Simulation summary

Cu₂CdGeTeS₃ (space group #8)
functional: r2SCAN meta-GGA
CBM effective mass: 0.13 m_e

Zr2ON2 (space group P1)
functional: r2SCAN meta-GGA
calculated Eg: 2.12 eV

TiGeTe₆ (space group #12), T = 600 K
functional: r2SCAN+rVV10
a-axis lattice thermal conductivity: 0.28 W m⁻¹ K⁻¹
LTC along the b-axis: 1.9 W m⁻¹ K⁻¹
lattice thermal conductivity along the c axis: 0.40 W m⁻¹ K⁻¹

BaAgZn (space group P-6m2), (10-12) surface
functional: r2SCAN meta-GGA
surface energy: 0.62 J m⁻²

CeMn2SnO6 (space group R3)
functional: r2SCAN+U
ρ_calc: 6.01 g/cm3
energy relative to competing phases: 78 meV per atom

spinel zinc silicate
functional: PBEsol+U+SOC
volume per atom: 9.7 Å³ per atom
expt.: Zn2SiO4 (R-3): volume 12.52 Å³/atom (diffraction)

Mg₄Rh₂Ag₃ (space group #164)
functional: r2SCAN meta-GGA
average Bader charge of Mg: 1.57 e
average Bader charge of Rh: -1.73 e
average Bader charge of Ag: -0.93 e

Zn2SnSiP4 (space group I-4), electrons
functional: r2SCAN + SOC
maximum power factor divided by relaxation time at 300 K with a Seebeck coefficient magnitude of at least 100 μV/K: 2.7 ×10¹⁰ W/(m K² s)